Calculated properties

Compound; Space group; Theory; Volume [A^3/atom]; observed
tetragonal Sr2Pd4CuGe3; P-4m2, no. 115; r²SCAN; 19.4; -
cubic TlZnF3; Pm-3m, no. 221; optB88-vdW; 14.6; -
orthorhombic Mg2Zn2S3Te; Amm2, no. 38; PET-OMat-S (machine-learned potential); 24.0; -
monoclinic Ag4SiGeSe2S4; Cm, no. 8; r²SCAN; 23.0; -
hexagonal Ta3In; P63/mmc, no. 194; HSE03; 18.9; -
cotunnite-type ZrO2; -; TM; 10.1; ZrO2 (P21/c): volume 11.72 Å³/atom (diffraction)
trigonal Hf3CuCo2; P-3m1, no. 164; GGA-PBEsol; 15.6; -
orthorhombic SrLaNi2; Amm2, no. 38; r²SCAN; 25.1; -